DFT results

Calculations on BaRh2Zn3 (space group Cmcm) with r2SCAN yield a bulk modulus of 85 GPa. Calculations on the complex formed by Ca replacing Al and Hf replacing Al (CaAl–HfAl) in aluminum nitride with r2SCAN (remark: at or just beyond a band edge in HSE06) yield a transition level above valence band (-1/-2) of 5.34 eV. With HSE06, we obtain for a chemically disordered alloy of Ag₃As₀.₅P₀.₅O₄ (space group P4̄3n, cubic) (remark: The cell didn't keep the structure that is given, since the atoms of one kind of site moved 0.28 Å together, so its values are those of a distorted form) a calculated band gap of 1.70 eV. With r2SCAN+rVV10, we obtain for Ni5SbTe2 (space group I4/mmm) a resistivity times mean free path along worst axis of 79.7 ×10⁻¹⁶ Ω m². Calculations on Cs1 F6 Li1 Zr1 (space group P312, trigonal) (+3% (0001) biaxial strain) with evGW0@r2SCAN yield a calculated band gap of 11.12 eV. With r2SCAN, we obtain for Fe1 Hf1 O6 Sr2 (space group Fm3̄m, cubic) a Neel temperature of 363 K, a mean field temperature of 488 K, a Curie Weiss temperature of 364 K, a magnon bandwidth of 123 meV and a fastest magnon speed of 16 km/s. With r2SCAN, we obtain for Cu1 O6 Sb1 Sn1 (space group P4₂nm, tetragonal) a field gradient Vzz (Cu) of 0.40 ×10²¹ V/m², a field gradient's asymmetry (Cu) of 0.79, a quadrupole coupling size (Cu) of 2.11 MHz, a highest NQR line (Cu) of 1.16 MHz, a field gradient Vzz (Sn) of -5.38 ×10²¹ V/m² and a field gradient's asymmetry (Sn) of 0.98. With r2SCAN, we obtain for Cr1 O8 Rb3 (space group I4̄2m, tetragonal) a mean electron effective mass of 15.00 m_e. With r2SCAN, we obtain for Ca1 Cu2 Y2 (space group P4/mbm, tetragonal) a mean Bader basin volume (Ca) of 17.6 Å³, a mean Bader basin volume (Y) of 21.1 Å³ and a mean Bader basin volume (Cu) of 30.7 Å³. Calculations on Fe on La's site in amorphous La2O3 (mean over sites) with HSE06 (remark: this method missed its lab check; a learned potential made the glass) yield a vertical level above valence band (charge +1 to 0) of 2.55 eV, a vertical level below conduction band (charge +1 to 0) of 2.22 eV, a vertical level above valence band (charge 0 to -1) of 4.32 eV, a vertical level below conduction band (charge 0 to -1) of 0.46 eV, a vertical level above valence band (charge -1 to 0) of 1.27 eV and a vertical level below conduction band (charge -1 to 0) of 3.51 eV. Calculations on the complex formed by substitutional Ga and Li in an interstitial position (Ga(Ge)–Liᵢ) in germanium with HSE06 (remark: shallow levels aren't counted) yield an only stable charge of 0 e. With Boltzmann equation in r2SCAN, we obtain for Ag2 Al1 In1 Se4 (space group I4̄, tetragonal) a share of the lattice thermal conductivity that is tunnelling between modes at 300 K by the Boltzmann equation in r2SCAN of 16.19 %, a ratio of the best direction's lattice thermal conductivity to the worst's at 300 K by the Boltzmann equation in r2SCAN of 1.16, a lattice thermal conductivity in its worst direction at 300 K by the Boltzmann equation in r2SCAN of 0.60 W/(m K), a mean width of the phonons, as a share of their frequency, at 300 K by the Boltzmann equation in r2SCAN of 5.26 % and a mean lattice thermal conductivity at 300 K by the Boltzmann equation in r2SCAN of 0.66 W/(m K). When C8H16N2O8S2 (P-1) is measured, the volume is 9.32 Å³/atom (295 K, diffraction). Calculations on C8H16N2O8S2 (space group P-1) with rVV10 (remark: doubtful: the cell isn't fully relaxed) yield a volume of 9.0 Å³/atom. With r2SCAN+SOC, we obtain for 2H delafossite silver indium oxide (remark: The undoped crystal's own electrons and holes change the coefficient by 10 μV/K or more up to 10¹⁸ per cm³ at 600 K and up to 10¹⁹ at 900 K, and the second set's often at heavier doping and lower temperature too. Those values, of which some even have their sign reversed, hang on the gap, and on giving electrons and holes the same relaxation time. r2SCAN usually makes a gap too narrow. HSE06 gives these bands a gap of 1.64 eV) a undoped conductivity over relaxation time (a, 600 K) of 0.012 ×10¹⁸ per Ω m s, a undoped conductivity over relaxation time (a, 900 K) of 0.20 ×10¹⁸ per Ω m s, a undoped conductivity over relaxation time (c, 600 K) of 0.014 ×10¹⁸ per Ω m s and a undoped conductivity over relaxation time (c, 900 K) of 0.24 ×10¹⁸ per Ω m s. Calculations on Bi5 Ga1 Sr2 (space group I4mm, tetragonal) with r2SCAN+rVV10 yield a unscreened plasma energy of free electrons of 5.39 eV, a least unscreened plasma energy over polarisations of 4.25 eV, a lowest plasmon of 12.52 eV, a plasmonic quality −ε1/ε2 at 633 nm of 0.69, a sunlight absorbed by an opaque piece of 28 % and a daylight through a 10 nm film of 22 %. With r2SCAN+rVV10, we obtain for Br4 K1 Nb1 O1 (space group C2, monoclinic) a hole mass (at 6° from c) of 1.3 m_e, a hole mass (at 6° from the normal to the bc plane) of 6.5 m_e and a hole mass (along b) of 12 m_e.